According to GGA-PBEsol, Ti4GaGe (space group P4/mmm) has a cell volume per atom of 16 Å³/atom. At the PET-OMAD-S (machine-learned potential) level, PtAgZn2 (space group Fm-3m) shows a cell volume per atom of 14 Å³/atom. According to PET-MAD-S 1.6 (machine-learned potential), Cd2SnS3 (space group P-3m1) has a cell volume per atom of 22 Å³/atom. According to r²SCAN, Fe2RhO (space group P3m1) has a cell volume per atom of 12 Å³/atom. At the r²SCAN level, Sr2InAlO5 (space group P2_1/m) shows a cell volume per atom of 14 Å³/atom. At the r²SCAN+D3(BJ)-ATM level, SrCaAg2 (space group P4/mmm) shows a cell volume per atom of 27 Å³/atom. At the r²SCAN level, Bi2PoO4Se (space group P4/mmm) shows a cell volume per atom of 17 Å³/atom. At the r²SCAN level, Ca4Zn3In (space group I4/mmm) shows a cell volume per atom of 25 Å³/atom. According to GGA-PBEsol, In2Ga2Te3S (space group Cmcm) has a cell volume per atom of 27 Å³/atom. According to r²SCAN, BaSF6 (space group C2) has a cell volume per atom of 15 Å³/atom. According to r²SCAN+U, Ni2MnTiO6 (space group R3) has a cell volume per atom of 10 Å³/atom. At the HSE level, BaZn2P2 (space group P-3m1) shows a cell volume per atom of 22 Å³/atom. In experiments on BaZn2P2 (I4/mmm), the volume is 21.37 Å³/atom (diffraction).